Calculated properties

CrN4V2W in P-6m2, under uniaxial strain of -1.5% in the [0001] direction
functional: PBEsol+DMFT
γel: 16.128 mJ/(mol K²)

IrO4Ru in P21, SL with (m, n) = (2, 2)
functional: PBEsol+DMFT
γel: 13.962 mJ/(mol K²)

Ni3In in P63/mmc, +3% biaxial strain in the (11-20) plane
functional: PBEsol+DMFT
γel: 25.840 mJ/(mol K²)
measured: Ni3In (P63/mmc): Sommerfeld coefficient = 51.6 mJ/(mol K²) (with the phonons' share taken from Ni₃Sn, at a low temperature, from the heat capacity, on a sintered polycrystal)

CaRh2Y in Cmmm
functional: PBEsol+DMFT
γel: 3.680 mJ/(mol K²)

γ′-trinickel aluminide (Ni3Al)
functional: PBEsol+DMFT
γel: 19.476 mJ/(mol K²)
measured: Sommerfeld coefficient = 10.74 ×10⁻⁴ k_B/K per atom for Ni3Al (Cu3Au type, zero field, fit with T^2 ln T spin-fluctuation term, heat capacity)

AlCaNi4 in F-43m
functional: PBEsol+DMFT
γel: 14.868 mJ/(mol K²)

AsNiZn (0 0 1) surface in P4/nmm, 5.5 Å slab
functional: PBEsol+DMFT
γel: 6.909 mJ/(mol K²)

LaNi2Ti in Amm2
functional: PBEsol+DMFT
γel: 13.496 mJ/(mol K²)